First-principles data

According to r²SCAN+U, paramontroseite vanadium dioxide (remark: In frozen waves, with the same functional and other k-points, the mode nearest to the one at 193i cm⁻¹ lies at 177i, so that frequency is doubtful; In frozen waves, with the same functional and other k-points, the mode nearest to the one at 264 cm⁻¹ lies at 250, so that frequency is doubtful) has a bulk modulus of 90 GPa. In experiments on VO2 (monoclinic M1, P21/c), the bulk modulus is 194 GPa (single crystal, 300 K, single-crystal XRD equation of state).